Calculated properties

r2SCAN+rVV10 gives BiDyTl2S4 (space group P2/m, monoclinic) a valence-band separation Ev1 − Ev2 of 1.05 eV.
DFT-r2SCAN predicts that KRb3Br4F4 (space group Amm2, orthorhombic) has a static relative permittivity of 8.2.
r2SCAN+rVV10 predicts that YOCl (space group R-3m, rhombohedral) has a formation energy from the elements of -3.50 eV per atom. When YOCl (P4/nmm) is measured, the formation enthalpy is -1005 kJ/mol (powder, 298 K, solution calorimetry in 4 N HCl).
DFT-r2SCAN gives Al2Zr5SiN (space group Cc, monoclinic) a density ρ of 5.68 g/cm3, an energy above the lowest-energy combination of other phases of 52 meV/atom, a cohesion energy of 5.93 eV per atom and a density of states at the Fermi energy of 0.46 per eV per atom.